Calculated properties

We ran DFT (r2SCAN) on Y₃Mg₃PtZn₂ [P6̄2m] and found that its mean atoms-in-molecules (AIM) basin volume for Y is 18.3 Å^3, its mean atoms-in-molecules (AIM) basin volume for Mg is 8.3 Å^3, its mean atoms-in-molecules (AIM) basin volume for Pt is 46.3 Å^3 and its mean atoms-in-molecules (AIM) basin volume for Zn is 37.5 Å^3. We ran DFT (r2SCAN) on ScRuAl₃ [Pm3̄m] and found that its bulk modulus B is 131 GPa. When NaPdZn [Pmmm] is calculated with DFT (r2SCAN), the net magnetization is 0.00 μB/atom. We ran DFT (r2SCAN) on Rb2RhO4 [C2/m] and found that its electric field gradient (EFG) V_zz at rhodium nuclei is -12.7 ×10²¹ V/m² and its asymmetry parameter η of the Rh EFG tensor is 0.31. When the (100) surface of BaY2O4 [Pnma] (ending in half a plane of Ba over O) is calculated with DFT (r2SCAN), the outward relaxation of surface Ba atoms relative to the slab center is -0.10 Å. When Rb2Pd3S4 [Fmmm] is calculated with r2SCAN + spin-orbit coupling (remark: The undoped crystal's own electrons and holes change the coefficient by 10 μV/K or more up to 10¹⁸ per cm³ at 900 K, and the second set's often at heavier doping and lower temperature too. Those values hang on the gap, and on giving electrons and holes the same relaxation time. r2SCAN usually makes a gap too narrow. HSE06 gives these bands a gap of 2.20 eV), the relaxation-time-normalized electrical conductivity of the undoped crystal parallel to the a axis at 900 K is 0.0046 ×10¹⁸ per Ω m s, the intrinsic b-axis conductivity normalised by the relaxation time τ at 900 K is 0.0030 ×10¹⁸ per Ω m s and the relaxation-time-normalized electrical conductivity of the undoped crystal parallel to the c axis at 900 K is 0.0034 ×10¹⁸ per Ω m s. When K3Ac3NpO8 [R-3m] is calculated with DFT (r2SCAN), the ΔH_f is -2.92 eV atom⁻¹. We ran DFT (r2SCAN) on La₁₁Y₅O₂₄ [C2] and found that its C44 is 55.1 GPa, its C55 is 39.9 GPa, its C66 is 50.2 GPa, its C15 is 0.5 GPa, its C25 is 0.2 GPa and its C35 is 0.5 GPa. We ran GFN1-xTB (tight binding) on WMo₃S₆Se₂ [Imm2] (+3.6% shear, axes [001] and [100]) (remark: doubtful: it relaxed to a cell whose proportions differ from the given one's by over 8%) and found that its reciprocal of the direction-averaged inverse hole effective mass is 1.231 m_e, its E_strained − E_unstrained is 4.396 meV/atom and its shear stress is 2.169 GPa. When IrMn₈ [I4/mmm] is calculated with DFT-PBEsol (remark: not the ground state; doubtful), the softest optical mode frequency at q = 0 (negative if unstable) is 128.6 cm^-1. We ran r2SCAN+rVV10 on a cubic HfRu(100)/tetragonal WO₃(001) junction and found that its shortest interatomic distance across the interface is 1.97 Å and its interface dipole potential is -1.94 eV. When BaY₄Ca [P4/mmm] is calculated with WC, the density of states within about 0.2 eV of the Fermi energy is 1.681 states/eV per atom. When TiPt₈ [I4/mmm] (600 K) is calculated with DFT (r2SCAN), the phonon frequency below which 50% of the heat is carried is 66 cm^-1 and the phonon frequency below which 90% of the heat is carried is 128 cm^-1. We ran r2SCAN + spin-orbit coupling on holes in Be2SeS [P-4m2] and found that its peak thermoelectric power factor per relaxation time at 300 K is 9.2 ×10¹⁰ W/(m K² s), its peak thermoelectric power factor per relaxation time at 600 K is 34 ×10¹⁰ W/(m K² s) and its peak thermoelectric power factor per relaxation time at 900 K is 69 ×10¹⁰ W/(m K² s). We ran hybrid DFT (HSE06) on the V_{As}-Te_{As} associate in CuAu-I ordered InGaAs₂ [P4̄m2] (compositionally ordered alloy) and found that its ε(+2/0) − E_v is 0.59 eV and its E_c − ε(+2/0) is 0.04 eV. We ran DFT (r2SCAN) on the (310) facet of ditantalum nitride [P4₂/mnm] and found that its electron work function is 4.36 eV. When RuLiO3 [Pmmm] is calculated with r2SCAN+rVV10, the density of states within about 0.2 eV of the Fermi energy is 0.657 states/eV per atom. When zirconium mononitride [P6₃/mmc] is calculated with r2SCAN+rVV10, the atomic volume is 12.0 Å³/atom. Experimentally, ZrN (Fm-3m) has a volume of 11.99 Å³/atom (diffraction). We ran DFT (r2SCAN) on Ca₃Zn₃Te₂O₁₂ garnet (600 K) and found that its phonon frequency below which 50% of the heat is carried is 46 cm^-1 and its phonon frequency below which 90% of the heat is carried is 113 cm^-1. We ran hybrid DFT (HSE06) on lithium niobite [P6₃/mmc] (biaxially strained by +1% in the (101̄0) plane) and found that its softest optical mode frequency at q = 0 (negative if unstable) is 62.78 cm^-1. When C15H13FN2O3 [P-1] is calculated with r2SCAN+rVV10, the E_hull is 235 meV/atom, the cohesive energy (E_coh) is 5.12 eV atom⁻¹ and the ρ is 1.57 g cm⁻³. We ran DFT (r2SCAN) on CaCrAs₂ [R3̄m] and found that its ħω_p is 3.23 eV, its root-mean-square Fermi velocity is 4.59 ×10⁵ m/s, its resistivity–mean free path product (ρλ) is 22.4 ×10⁻¹⁶ Ω m², its ω_p,min is 1.36 eV, its maximum plasma frequency is 3.84 eV and its resistivity × MFP along the best axis is 15.9 ×10⁻¹⁶ Ω m². When Fe4Pd5 [I4/mmm] is calculated with DFT (r2SCAN), the softest optical mode frequency at q = 0 (negative if unstable) is 60.76 cm^-1. When WMoPt₂ [I4/mmm] (at the lattice parameters of WMoRh₂) is calculated with hybrid DFT (HSE06), the calculated electronic band gap is 0.00 eV.